DFT results

gold(110) [Fm$\bar{3}$m]/strontium fluoride (111) [Fm$\bar{3}$m], lattice match 3 by r2SCAN+rVV10 (remark: this method failed a lab check: work of separation) → work of separation W$_{sep}$ 0.458 J m-2
Bi$_{3}$O$_{4}$Br [Pnna] by DFT (r2SCAN) → V/N 20 Å^3/atom; vs measured: volume 19.23 Å³/atom (diffraction)